Simulation summary

Within r2SCAN+rVV10, Rb2NaLaBr6 in P21/c is found to have a dNN(Na–Br) of 2.89 angstrom, a dNN(La–Br) of 2.92 angstrom and a dNN(Rb–Br) of 3.42 angstrom.
Within DFT (r2SCAN), Sr2CuZn2 in C2/m (remark: metallic, and in good metals electrons carry most of the heat) is found to have a K/μ of 2.39, a longitudinal sound velocity of 3.38 km/s, a transverse sound velocity of 1.75 km/s, a Debye-averaged speed of sound of 1.96 km/s, a characteristic Debye temperature Θ of 196 K and a minimum lattice thermal conductivity κ_min of 0.43 W m⁻¹ K⁻¹.
Within r2SCAN+D3(BJ), a neutral Nb vacancy in Hf3TiNbN5 in R3m (40-atom cell, from the pure elements) (remark: doubtful) is found to have a ΔEf of 1.0 eV.
Ta5Nb6Pd in No. 71 was studied in DFT (r2SCAN), where its worst-axis ρ0λ equals 9.84 ×10⁻¹⁶ Ω m².
Ir3ZnAl2 in No. 123 was studied in DFT (r2SCAN), where its shear modulus equals 131 GPa, its elastic modulus (E) equals 334 GPa, its lateral contraction ratio ν equals 0.27, its ρ_calc equals 14.4 g/cm^3, its bulk modulus under hydrostatic loading equals 245 GPa and its universal anisotropy factor AU equals 0.04.
Within DFT-PBEsol, Ru3Co2 in No. 139 (+2.4% uniaxial strain along [001]) (remark: doubtful) is found to have a magnetic moment per atom of 0.5 Bohr magnetons per atom.
Within DFT (r2SCAN), FrLiZnS2 in No. 119 is found to have an E_above_hull of 0.0 meV/atom, a ρ_calc of 4.99 g/cm^3 and a DFT+SOC formation energy of -1.304 eV per atom.
Within HSE03, ordered Sr0.75Ca0.25O in No. 221 is found to have a theoretical bandgap of 4.6 eV.
Within r2SCAN+U+rVV10, RbAgMn2Br6 in No. 15 is found to have an E_above_hull of 103 meV/atom and a ρ_calc of 3.95 g/cm^3.
Within DFT (r2SCAN), the Ca3Au4(14-50) surface in No. 148 (Au-terminated, with Ca beneath) is found to have an isotropic surface stress f (tensile positive) of 0.7 N/m.
Within r2SCAN+U and HSE06, KNiAl2(PO4)3·2H2O in C2/c is found to have a highest LO frequency of the IR-active modes of 3572 1/cm.
Sc3MgC in No. 221 was studied in DFT (r2SCAN), where its 1D u_rms(Sc) at 298 K equals 0.080 angstrom, its 1D u_rms(Mg) at 298 K equals 0.093 angstrom and its 1D u_rms(C) at 298 K equals 0.077 angstrom.
L12 CrPt3 in No. 221 was studied in SCAN+rVV10, where its electronic density of states near the Fermi level (within about 0.2 eV) equals 1.064 states/eV per atom, its Fermi-surface average of vF equals 3.676 10⁵ m/s, its degree of spin polarisation around EF equals 53.65 % and its maximum local spin moment equals 3.037 Bohr magnetons. Experimentally, it has an ordered moment of 2.88 μB (for Cr, polarized neutron diffraction).
ScSbGa2O6 in No. 146 was studied in DFT-PBEsol, where its electron effective mass equals 0.82 m_e.
Within DFT (r2SCAN), LuAuAl in No. 189 is found to have a number of electrons in occupied 5d states per Lu atom of 2.2, a DOS-weighted average of E − EF over occupied Lu 5d states of -2.79 eV, a number of electrons in occupied 4f states per Lu atom of 14, a DOS-weighted average of E − EF over occupied Lu 4f states of -5.03 eV, a number of electrons in occupied 5d states per Au atom of 9.5 and a DOS-weighted average of E − EF over occupied Au 5d states of -5.61 eV.
Within HSE06 with spin–orbit coupling, CuScTe2 in No. 160 is found to have an intrinsic σ/τ at room temperature of 0.0011 ×10¹⁸ per Ω m s, an intrinsic σ/τ at 600 K of 0.16 ×10¹⁸ per Ω m s and an intrinsic σ/τ at 900 K of 1.0 ×10¹⁸ per Ω m s.
(110)-oriented MoSi2 contact on (111)-oriented silicon, with tin substituted for silicon at the interface (1.95×10¹⁴ per cm²) was studied in hybrid DFT (HSE06) (remark: a nearly equal site gives another shift; an idealized interface; the same calculation in r2SCAN failed its lab check), where its Schottky barrier height for electrons, φBn equals 0.37 eV and its barrier height for hole injection from the contact equals 0.78 eV.
Within r2SCAN+rVV10, SeBr2Cl3F6 in No. 12 is found to have a percentage of solar radiation absorbed by an opaque slab of 69 %, a VLT (10 nm film) of 79 %, a spectral extent of optical hyperbolicity of 0.77 eV and a mean imaginary part of the interband dielectric function from 800 to 2500 nm of 2.4.
Within hybrid DFT (HSE06), dysprosium stannate in No. 227 (remark: 4f moments left out) is found to have a magnetic moment per atom of 0.0 Bohr magnetons per atom.
TiFeRuGe in F-43m (at 300 K) was studied in DFT (r2SCAN), where its cubic anharmonicity of the forces at classical thermal amplitudes as a percentage of the harmonic term equals 11, its percent of heat-carrying phonon scattering due to four-phonon processes equals 7 and its off-diagonal contribution to lattice thermal conductivity in percent equals 0.00.
Within DFT (r2SCAN), Ni6Ge2As in P-62m (remark: metallic, and in good metals electrons carry most of the heat) is found to have a K/μ of 3.96, a longitudinal sound velocity of 5.21 km/s, a transverse sound velocity of 2.27 km/s, a Debye-averaged speed of sound of 2.56 km/s, a characteristic Debye temperature Θ of 333 K and a minimum lattice thermal conductivity κ_min of 1.0 W m⁻¹ K⁻¹.
Within r2SCAN+rVV10, the (10-14) surface of Ga2GeSe2 in P3m1 (remark: may be polar) is found to have a surface energy of 0.8 J/m2.
Within hybrid DFT (HSE06), emplectite CuBiS2 is found to have a theoretical bandgap of 1.3 eV. Experimentally, it has a band gap of 1.65 eV.
Electron transport in Sr2MgSb2 in No. 36 was studied in HSE06 with spin–orbit coupling, where its S (300 K, doping 1e+18 cm⁻³) equals -376 uV/K, its S (300 K, doping 1e+19 cm⁻³) equals -188 uV/K and its S (300 K, doping 1e+20 cm⁻³) equals -56 uV/K.